Computed values

DFT-r2SCAN run on NaNd(SO4)2 (space group P-1) finished: volume = 12.8 Å³ per atom [lab value: volume = 13.00 Å³/atom (diffraction)]
DFT-r2SCAN run on BaAl2 (space group Imma, #74) finished: volume = 27.2 Å³ per atom
r²SCAN+rVV10 run on BaHTe (space group R3m) finished: volume = 29.3 Å³ per atom
BEEF-vdW run on NaLiO (space group Cmmm) finished: volume = 13.1 Å³ per atom
DFT-r2SCAN run on Mg2CdS3 (space group Fdd2) finished: volume = 23.5 Å³ per atom
DFT-r2SCAN run on ZnSe (space group Fm-3m) finished: volume = 18.8 Å³ per atom [lab value: ZnSe (F-43m): volume = 22.55 Å³/atom (diffraction)]
DFT-r2SCAN run on Sc2Ni6Si (space group C2/m, #12) finished: volume = 12.8 Å³ per atom
r²SCAN+rVV10 run on Sr2LaSnSe5 (space group Cmc21) finished: volume = 29.0 Å³ per atom